DFT results

formula; space group; system; measured; functional; remark; result
beta-GaN; -; (110) in-plane biaxial strain of +2%; unstrained GaN (cubic, F-43m): band gap = 3.3 eV; HSE06; -; computed lowest direct bandgap 2.648 eV
HfZrS3Se; #6; -; -; LDA; -; computed lowest direct bandgap 0.778 eV
cadmium lead sulfide CdPb4S5; #139; uniaxial strain ε = -1% along [100]; -; GW (G₀W₀@HSE06); -; computed lowest direct bandgap 1.392 eV
LaScIn2O6; R-3; +1.6% uniaxial strain along [11-20]; -; HSE06; -; computed lowest direct bandgap 4.462 eV
platinum nickel sulfide Pt3NiS8; #166; -; -; HSEsol; -; computed lowest direct bandgap 0.992 eV
S; #154; uniaxial strain ε = +1% along [0001]; -; HSE06+D3; -; "computed lowest direct bandgap 3.539 eV; energy relative to the unstrained structure 1.034 meV per atom; stress along the uniaxial loading direction (positive for tension) 1.318 GPa"
AuCuAl2Se4; I-4; -; -; mTASK; -; computed lowest direct bandgap 1.837 eV
Mg2Ge2PBi3; #5; [001]–[010] shear strain: +4.5%; -; LDA; doubtful: the gap is so narrow that the bands may be crossed or inverted; computed lowest direct bandgap 0.092 eV
zirconium niobium oxide ZrNb3O6; #148; -; -; GW (G₀W₀@PBEsol); -; computed lowest direct bandgap 2.057 eV
ordered AlP0.25As0.75; #25; uniaxial strain ε = -3% along [001]; -; SOGGA11-X; -; computed lowest direct bandgap 3.613 eV
K4Mg4As2BiSb; #107; -; -; PBEsol; -; computed lowest direct bandgap 0.854 eV
HfTeF2; #59; -; -; HSE06; -; computed lowest direct bandgap 1.050 eV
α-PbBiVO5; -; pressure: 10 GPa; -; r²SCANh; -; computed lowest direct bandgap 3.748 eV
Hg2Cd3S2Te3; Imm2; -; -; HSE06; -; "computed lowest direct bandgap 0.613 eV; hole effective mass mh* harmonically averaged over directions 0.184 m0"
Pb4Cd2Se5Te; #164; -; -; HSE06; -; "computed lowest direct bandgap 0.895 eV; hole effective mass mh* harmonically averaged over directions 0.223 m0; modulus of rigidity (Hill average) 24.90 GPa; Young's modulus (Voigt–Reuss–Hill average) 64.72 GPa; stiffness matrix element C11 84.07 GPa; stiffness matrix element C12 37.79 GPa"
Ca2Y2AgAuSe2Te4; #38; -; -; vdW-DF3-opt1; -; computed lowest direct bandgap 0.793 eV
LaAgSeSO8; #156; (0001) in-plane biaxial strain of +1.2%; -; r2SCAN; -; computed lowest direct bandgap 3.124 eV
GaB2P3; P3m1; +1.6% biaxial strain in the (0001) plane; -; r²SCANh; -; "computed lowest direct bandgap 1.966 eV; energy relative to the unstrained structure 6.638 meV per atom; average in-plane normal stress (+ tensile, − compressive) 4.649 GPa"
strontium tin selenide SrSn2Se3; #164; -; -; GW (G₀W₀@r²SCAN); -; computed lowest direct bandgap 0.674 eV
calcium indium aluminum selenide CaInAlSe4; #82; -; -; HSE06; -; computed lowest direct bandgap 3.358 eV
B7N4P3; #119; pressure: 3 GPa; -; PBEsol; -; computed lowest direct bandgap 0.457 eV
Cs3YF6; Fm-3m; -; -; HSE06; -; computed lowest direct bandgap 7.910 eV
lead tin oxide Pb2SnO4; #139; -; -; DD-RSH-CAM; -; computed lowest direct bandgap 3.545 eV
cadmium zirconium oxide Cd2Zr3O8; #12; uniaxial strain ε = -0.8% along [001]; -; HSE06; -; computed lowest direct bandgap 4.998 eV
18R-ZnS; R3m; -; ZnS (zincblende, F-43m): band gap = 3.66 eV (300 K, direct); mBJ; -; computed lowest direct bandgap 3.761 eV
Zn2Si2P3Sb; #5; in the Zn2Si2P3As lattice; -; HSE06; -; "computed lowest direct bandgap 1.390 eV; hole effective mass mh* harmonically averaged over directions 0.238 m0"
rubidium telluride RbTe; #55; in the CsTe lattice; -; GLLB-SC; -; computed lowest direct bandgap 1.987 eV
KYSSe; #160; -; -; r2SCAN; -; computed lowest direct bandgap 3.210 eV
sodium rubidium thallium fluoride NaRb2TlF6; #148; -; -; r²SCAN+rVV10; -; computed lowest direct bandgap 4.424 eV
SrNbNO2; #46; pressure: 10 GPa; SrNbNO2 (alloy, I4/mcm) at ambient pressure: band gap = 1.9 eV (optical absorption edge); HSE06; -; computed lowest direct bandgap 2.394 eV
Bi3SbS2Te4; R3m; -3.6% biaxial strain in the (0001) plane; -; r²SCAN+D3(BJ); -; computed lowest direct bandgap 1.091 eV
CuAl2AsS2; #119; -; -; DD-r²SCANH; -; computed lowest direct bandgap 2.340 eV